At the B3PW91 level, P4SeO7 (P-1) shows a calculated smallest valence-to-conduction band gap at the same k-point of 4.910 eV. At the GGA-PBEsol level, the copper scandium indium oxide Cu3Sc2InO6 (C2/m) shows a formation enthalpy of -1.97 eV atom⁻¹. At the r²SCAN with spin–orbit coupling level, Ba3Sb2P (P-62m) (remark: The undoped crystal's own electrons and holes change the coefficient by 10 μV/K or more up to 10¹⁹ per cm³ at 600 K and up to 10²⁰ at 900 K, and the second set's often at heavier doping and lower temperature too. Those values, of which some even have their sign reversed, hang on the gap, and on giving electrons and holes the same relaxation time. r2SCAN usually makes a gap too narrow. HSE06 gives these bands a gap of 0.62 eV) shows a ratio of a-axis electrical conductivity to relaxation time at room temperature without doping of 0.00029 ×10¹⁸ per Ω m s, a ratio of a-axis electrical conductivity to relaxation time at 600 K without doping of 0.032 ×10¹⁸ per Ω m s, a ratio of a-axis electrical conductivity to relaxation time at 900 K without doping of 0.17 ×10¹⁸ per Ω m s, a σcc/τ at zero doping and T = 300 K of 0.0030 ×10¹⁸ per Ω m s, a σcc/τ at zero doping and T = 600 K of 0.41 ×10¹⁸ per Ω m s and a σcc/τ at zero doping and T = 900 K of 2.9 ×10¹⁸ per Ω m s. According to r²SCAN+rVV10, face-centered cubic Pt (100) grown on spinel MgSc2S4 (100), lattice match 2 (remark: this method failed a lab check: work of separation) has a work of separation W_sep of 2.21 J m⁻². According to r²SCAN+rVV10, amorphous Si87La13 oxide (remark: a learned potential made the glass) has a mass density (ρ) of 2.808 g cm⁻³, a Young's modulus of elasticity of 68.132 GPa, an avg. CN of cations of 4.271, a mean bond length of 1.777 Å and an energy of formation from the elements of -3.071 eV atom⁻¹. At the r2SCAN meta-GGA level, PtSiSb (Pbca) (at 600 K) shows a κ_lat of 7.3 W/m-K, an isotopically pure lattice thermal conductivity of 7.4 W/m-K, a κL at 100 nm grain size of 4.5 W/m-K, a thermal diffusivity of the lattice of 3.5 mm²/s, a CV/V of 2.07 MJ/(m³ K) and a heat-capacity-weighted anharmonic linewidth-to-frequency ratio in percent of 1.2. At the r2SCAN meta-GGA level, a (110) slab of lithium oxide Li2O2 (C2/m) (outermost layer Li, subsurface O) shows a scalar surface stress ½ Tr f (positive if tensile) of 0.6 N/m. According to r2SCAN meta-GGA, diamond cubic Sn (+4.5% biaxial strain in the (001) plane) has a volume of 37.0 A^3/atom. Experimentally, unstrained Sn (Fd-3m) has a volume of 34.19 Å³/atom (diffraction). At the r²SCAN+rVV10 level, cubic MgTe2 (100) grown on tetragonal BaS3 (100), lattice match 2 shows a work of separation W_sep of 0.441 J m⁻², a shortest distance across the interface of 2.63 Å and a potential step due to the interface dipole of 0.482 eV. At the r2SCAN meta-GGA level, the barium palladium antimonide Ba2Pd6Sb (C2/m) shows a density of states at the Fermi level with spin-orbit coupling of 0.59 per eV per atom. At the SOGGA level, a (10-10) slab of hafnium gallium phosphide Hf6GaP2 (P-62m) (12.3 Å film) shows a calculated band gap of 0.00 eV. At the r²SCAN with spin–orbit coupling level, the silver gallium tin sulfide AgGaSnS4 (I-4) shows a SOC-induced valence-band spin splitting of 17 meV and a conduction-band spin splitting of 0.00 meV. According to HSE06 hybrid DFT, V5(PO4)2(P2O7)2 (P21/c) has a calculated band gap of 0.00 eV. According to r²SCAN+rVV10 with HSE06 band edges, WTeSe on MoSeS has a CBO (WTeSe relative to MoSeS) of 0.417 eV. According to r2SCAN meta-GGA, KSmHP3O10 (P-1) (at 300 K) has a phonon frequency at which cumulative κ_lat reaches 50% of the total of 41 cm⁻¹ and a phonon frequency at which cumulative κ_lat reaches 90% of the total of 170 cm⁻¹. At the r2SCAN meta-GGA level, the Ca-Au-Bi compound Ca3Au2Bi (P-3m1) shows a small-sphere absorption in water over the 400–700 nm range of 23 μm²/μm³ and a small-sphere absorption in water over the 700–1350 nm range of 5.1 μm²/μm³. According to r²SCAN+rVV10, the rubidium sodium magnesium bromide Rb3Na3MgBr8 (R-3m) has an in-plane (ab) electron effective mass of 0.40 m_0 and an electron effective mass along [001] of 0.38 m_0. At the r2SCAN meta-GGA level, Hf4CN3 (Pm-3m) shows a mean atoms-in-molecules (AIM) charge on Hf of 2.05 e, a mean atoms-in-molecules (AIM) charge on C of -2.23 e and a mean atoms-in-molecules (AIM) charge on N of -1.99 e. According to r2SCAN meta-GGA, Sr3YBiSe3 (I-43m) has a calculated density of 5.32 g cm⁻³, a formation energy with respect to competing phases of 49 meV atom⁻¹ and an energy of cohesion of 4.44 eV atom⁻¹. According to WC, the V-Cr-Ru compound VCrRu2 (P4/mmm) has an electronic density of states near the Fermi level (within about 0.4 eV) of 1.236 states/eV per atom, a spin polarization near the Fermi level of 43.06 % and a maximum atom-resolved spin moment of 2.009 μB. According to GGA-PBEsol, the Cr-Mn-Co-Sn compound Cr6MnCoSn4 (I4mm) (remark: doubtful) has a calculated density of 8.938 g cm⁻³, a mean NN distance of 2.526 Å, a lattice parameter along the a axis of 4.318 Å, a lattice parameter c of 17.95 Å, an average distance from Mn to its 4 nearest neighbors of 2.456 Å and an average distance from Co to its 4 nearest neighbors of 2.574 Å. According to r2SCAN meta-GGA, monoclinic CoSb2 (P21/c) has a volume of 20.1 A^3/atom. According to r2SCAN meta-GGA, the lutetium palladium oxide Lu2Pd2O7 (Fd-3m) has a 5d orbital population per Lu atom (occupied states) of 1.1, a normalized first moment of the occupied Lu 5d projected density of states about the VBM of -3.23 eV, a 4f orbital population per Lu atom (occupied states) of 14, a normalized first moment of the occupied Lu 4f projected density of states about the VBM of -2.08 eV, a 4d orbital population per Pd atom (occupied states) of 7.9 and a normalized first moment of the occupied Pd 4d projected density of states about the VBM of -3.46 eV. At the r²SCAN+rVV10 level, the yttrium aluminum selenide Y3AlSe2 (Immm) shows an unscreened plasma energy of the conduction electrons of 2.80 eV, a minimum unscreened plasma energy over polarizations of 2.50 eV, a lowest-energy plasmon of 14.00 eV, a solar absorptivity of the opaque material of 54 %, a fraction of daylight transmitted by a 10-nm-thick film of 40 % and a width of the photon-energy range with hyperbolic dispersion of 0.00 eV.